According to r2SCAN+rVV10, CsLiAgCl3 in Cmcm has a V/N of 26 Å3/atom.

Experimentally, Sn2S3 (Pnma) has a volume of 23.28 Å³/atom (diffraction). At the DFT (r2SCAN) level, ottemannite Sn₂S₃ in Pnma shows a V/N of 25 Å3/atom.

At the DFT (r2SCAN) level, Sc₃NiRh₂ in P4/mmm shows a V/N of 16 Å3/atom.

According to DFT (r2SCAN), TaNb₆W₅ in Immm has a V/N of 17 Å3/atom.